Computed values

1. LaIrGe3 in I4mm, #107: r2SCAN dimensionless electron–phonon coupling (EPC) strength λ 0.33, relative contribution of the three lowest phonon branches to λ 25 %, Tc 0.00 K, Tc^aniso 0.00 K, phonon-enhanced Sommerfeld coefficient 4.4 mJ/(K² mol of formula units), density of states at the Fermi level for both spins 0.28 per eV per atom; vs lab value: Sommerfeld coefficient = 4 mJ/(mol K²) (below 8 K, from the heat capacity, on a polycrystal)
2. Nb2CrFe in Fm-3m, #225: PBEsol+DMFT electronic specific heat coefficient 8.808 mJ/(mol K²)
3. Rb2UTa3O12 in R-3m, #166: r2SCAN hull distance 65 meV per atom, E_coh 6.50 eV/atom, electronic DOS g(EF) 0.36 per eV per atom, Sommerfeld parameter γ from the bare DOS at EF 15.3 mJ/(mol K²), density ρ 6.31 g/cm3, formation energy with SOC -2.909 eV/atom
4. Ca8Au2Bi in C2/m, #12: r2SCAN hull distance 88 meV per atom, E_coh 2.88 eV/atom, electronic DOS g(EF) 0.54 per eV per atom, Sommerfeld parameter γ from the bare DOS at EF 14.1 mJ/(mol K²), density ρ 4.27 g/cm3, formation energy with SOC -0.535 eV/atom